First-principles data

formula	space group	functional	result	experimental value
Nb4Ga2BC	P312	DFT-r2SCAN	theoretical band gap Eg 0.00 eV	-
NiAs-type TiS	-	DFT-r2SCAN	atomic volume 14.8 Å³/atom	volume 15.18 Å³/atom (diffraction)